Q: What does r²SCAN+rVV10 give for orthorhombic MnLaBaSe4 (Cmcm)?
A: The calculated energy gap is 0.00 eV.

Q: What does PBE0 give for trigonal Ta15RuBa8O48 (P312)?
A: The calculated energy gap is 3.98 eV.

Q: What does HSE12s give for orthorhombic Fe3B (triiron boride) (Pnma)?
A: The calculated energy gap is 0.00 eV.

Q: What does HSE03 give for orthorhombic NiPtRu2 (Cmmm)?
A: The calculated energy gap is 0.00 eV.

In the lab, TiSr2O3F2 (P4/nmm) shows a band gap of 3.36 eV (powder, 295 K, diffuse reflectance).
Task: estimate the HSE06 result for tetragonal TiSr2O3F2 (P4/nmm).
Answer: calculated energy gap 3.96 eV

Task: estimate the r²SCAN+rVV10 result for CeAg3I2Br6 (C2/m).
Answer: calculated energy gap 0.00 eV

Q: What does SOGGA give for monoclinic Ga4InCu2 (C2/m)?
A: The calculated energy gap is 0.00 eV.

Task: estimate the r²SCAN result for Mg5ZnSb2As2 (P3m1).
Answer: calculated energy gap 0.52 eV

Q: What does HSE06 give for tetragonal AlTcGe (I4mm)?
A: The calculated energy gap is 0.99 eV.

Task: estimate the HISS result for vacancy-ordered double perovskite K2TiCl6 (Fm-3m).
Answer: calculated energy gap 4.14 eV

In experiments on AgAlTe2 (I-42d), the band gap is 2.27 eV.
Q: What does r²SCAN+rVV10 give for chalcopyrite silver aluminum telluride?
A: The calculated energy gap is 1.71 eV.

Task: estimate the HSE06 result for tetragonal Mn2SrAs2 (I4/mmm).
Answer: calculated energy gap 1.04 eV

As measured, CdGa2O4 (Fd-3m) at ambient pressure has a band gap of 3.5 eV (powder, diffuse reflectance).
Task: estimate the HSE06 result for spinel CdGa2O4 (Fd-3m) (at 4 GPa).
Answer: calculated energy gap 3.54 eV

Task: estimate the GW (G0W0 from r²SCAN) result for rhombohedral Ga2CaSb2O7 (R32).
Answer: calculated energy gap 5.14 eV

Task: estimate the HSE06 result for triclinic C12H23NO6 (P1).
Answer: calculated energy gap 6.21 eV

Task: estimate the r²SCAN result for orthorhombic ZnCdSbAs (P212121).
Answer: calculated energy gap 0.38 eV

Task: estimate the HISS result for orthorhombic Co5Si (Amm2) (remark: doubtful: the cell isn't fully relaxed).
Answer: calculated energy gap 0.00 eV

Task: estimate the r²SCAN result for Ce3Cu4As4O2 (I4/mmm).
Answer: calculated energy gap 0.00 eV

Task: estimate the HSE06 result for NaBa3NbO6 (R-3c).
Answer: calculated energy gap 4.64 eV

Task: estimate the HSE03 result for tetragonal ordered Hf0.5Ti2.5Si2 (P4/m).
Answer: calculated energy gap 0.00 eV

Q: What does HSE06 give for monoclinic ZnLi3NaTeO6 (C2)?
A: The calculated energy gap is 4.66 eV.

Q: What does LDA give for Hf3SiO8 (Immm)?
A: The calculated energy gap is 2.55 eV.

Measurements on unstrained MnS2 (Pa-3) find a band gap of 2.0 eV (approximate value quoted from Zhou et al.).
Task: estimate the HSE06 result for MnS2 (P63mc) (-2.4% biaxial strain in the (0001) plane).
Answer: calculated energy gap 0.00 eV

Task: estimate the HSE06 result for trigonal SnNpHgI6 (P312).
Answer: calculated energy gap 0.28 eV